Compound & Space group & System & Theory & Remark & Result & measured \\
\hline
rhombohedral NaBiSe2 & R-3m, no. 166 & - & vdW-DF-C09 & doubtful & hole mass (harmonic mean over directions) 1.134 m_e & - \\
NaCl-type calcium selenide & - & uniaxial [001] strain of +2.25%, laterally clamped & GGA-PBE & - & hole mass (harmonic mean over directions) 0.408 m_e; energy relative to the unstrained cell 4.032 meV/atom; uniaxial stress, positive in tension 2.039 GPa & - \\
CaMg2Bi2 & P-3m1 & - & GLLB-SC & - & hole mass (harmonic mean over directions) 0.165 m_e & hole mass 0.46 m_e (single crystal, density-of-states mass from room-temperature Seebeck and Hall data) \\
monoclinic ordered Hg0.5Zn0.5S & Cm, no. 8 & under biaxial strain of +1.6% in the (001) plane & GGA-PBEsol & - & hole mass (harmonic mean over directions) 0.160 m_e & - \\
monoclinic ordered Mg0.25Hg0.75S0.75Se0.25 & Pm, no. 6 & - & GLLB-SC & - & hole mass (harmonic mean over directions) 0.219 m_e & - \\
ZrPtGe & F-43m & - & PW91 & - & hole mass (harmonic mean over directions) 0.375 m_e; shear modulus (Hill average) 58.57 GPa; Young's modulus (Hill average) 154.8 GPa; elastic constant C11 201.5 GPa; elastic constant C12 115.5 GPa & - \\
rhombohedral TiSiC2 & R3m, no. 160 & - & GGA-PBEsol & - & hole mass (harmonic mean over directions) 1.358 m_e; shear modulus (Hill average) 63.93 GPa; Young's modulus (Hill average) 172.4 GPa; elastic constant C11 349.7 GPa; elastic constant C12 113.7 GPa & - \\
rhombohedral Na2TiMoO6 & R3, no. 146 & - & GGA-PBEsol & doubtful & hole mass (harmonic mean over directions) 2.274 m_e & - \\
tetragonal yttrium tantalate & I-4m2, no. 119 & - & GGA-PBE & - & hole mass (harmonic mean over directions) 2.886 m_e & - \\
orthorhombic ordered PbZr0.5Ti0.5O3 & Pmm2, no. 25 & - & r²SCAN & doubtful & hole mass (harmonic mean over directions) 0.591 m_e & - \\
rock salt sodium bromide & - & under biaxial strain of -1% in the (110) plane & GGA-PBEsol & - & hole mass (harmonic mean over directions) 1.027 m_e; energy relative to the unstrained cell 0.688 meV/atom; mean in-plane stress, positive in tension -0.418 GPa & - \\
wurtzite zinc selenide & - & - & GGA-PBEsol & - & hole mass (harmonic mean over directions) 0.258 m_e & ZnSe (F-43m): hole mass 0.6 m_e (density-of-states) \\
rhombohedral ordered CdS0.2Te0.8 & R3m, no. 160 & - & LDA & doubtful: the gap is so narrow that the bands may be inverted & hole mass (harmonic mean over directions) 0.118 m_e & - \\
orthorhombic YScInN3 & Cmmm, no. 65 & - & RPBE & doubtful & hole mass (harmonic mean over directions) 0.252 m_e & - \\
cubic lithium molybdate & Fd-3m, no. 227 & - & RPBE & doubtful & hole mass (harmonic mean over directions) 1.913 m_e & - \\
B3 beryllium telluride & - & uniaxial strain ε = -2% along [111] & RPBE+D3 & - & hole mass (harmonic mean over directions) 0.275 m_e & - \\
rhombohedral ordered CdS0.8Se0.2 & R3m, no. 160 & - & GGA-PBEsol & doubtful: the differences between the cells may be largely numerical noise or rounding & hole mass (harmonic mean over directions) 0.289 m_e & - \\
rhombohedral sodium antimonate & R3c, no. 161 & - & GGA-PBE & - & hole mass (harmonic mean over directions) 2.951 m_e & - \\
tetragonal GaAl2BN4 & I-42m, no. 121 & under biaxial strain of -0.8% in the (100) plane & GGA-PBEsol & - & hole mass (harmonic mean over directions) 0.593 m_e; shear modulus (Hill average) 147.2 GPa; Young's modulus (Hill average) 366.2 GPa; energy relative to the unstrained cell 1.499 meV/atom; mean in-plane stress, positive in tension -2.987 GPa & - \\
tetragonal ordered Ga0.5Al0.5As & I-42d, no. 122 & cell parameters taken from GaAlP2 & LDA & - & hole mass (harmonic mean over directions) 0.201 m_e & - \\
antifluorite rubidium sulfide & - & uniaxial strain ε = +1.5% along [001] & GGA-PBEsol & doubtful & hole mass (harmonic mean over directions) 2.462 m_e & - \\
tetragonal GaBP2 & P-4m2, no. 115 & - & GGA-PBE & - & hole mass (harmonic mean over directions) 0.242 m_e & - \\
monoclinic LuInGa2O6 & Cm, no. 8 & - & GGA-PBE & doubtful & hole mass (harmonic mean over directions) 2.349 m_e & - \\
magnesium oxide & - & - & LDA & - & hole mass (harmonic mean over directions) 0.846 m_e & - \\
trigonal ordered W0.5Mo0.5SSe & P3m1, no. 156 & under biaxial strain of -0.5% in the (0001) plane & PBE+D3(BJ) & - & hole mass (harmonic mean over directions) 0.787 m_e & - \\
K2NiF4-type barium orthostannate & - & uniaxial strain ε = +1.6% along [001] & WC & doubtful & hole mass (harmonic mean over directions) 1.282 m_e & - \\
cesium silver antimony chloride double perovskite & - & under biaxial strain of +3.6% in the (111) plane & r²SCAN & - & hole mass (harmonic mean over directions) 0.439 m_e; energy relative to the unstrained cell 8.659 meV/atom; mean in-plane stress, positive in tension 1.301 GPa & - \\
zinc blende Si0.5Ge0.5 & - & under biaxial strain of -0.5% in the (001) plane & GGA-PBEsol & - & hole mass (harmonic mean over directions) 0.149 m_e; shear modulus (Hill average) 57.67 GPa; Young's modulus (Hill average) 140.6 GPa; energy relative to the unstrained cell 0.518 meV/atom; mean in-plane stress, positive in tension -0.736 GPa & - \\
trigonal BeZnSeTe & P3m1, no. 156 & - & mBJ & - & hole mass (harmonic mean over directions) 0.427 m_e & - \\
rhombohedral Sc3GaO6 & R3, no. 146 & uniaxial [1-100] strain of +3.6%, laterally clamped & LDA & - & hole mass (harmonic mean over directions) 1.196 m_e; energy relative to the unstrained cell 13.83 meV/atom; uniaxial stress, positive in tension 11.56 GPa & - \\
monoclinic zirconium tetrabromide & P2/c, no. 13 & - & rev-vdW-DF2 & doubtful & hole mass (harmonic mean over directions) 1.133 m_e & - \\
tetragonal lead titanate & P4mm, no. 99 & - & GGA-PBE & doubtful: it relaxed to a cell whose proportions differ from the given one's by over 8% & hole mass (harmonic mean over directions) 0.595 m_e & - \\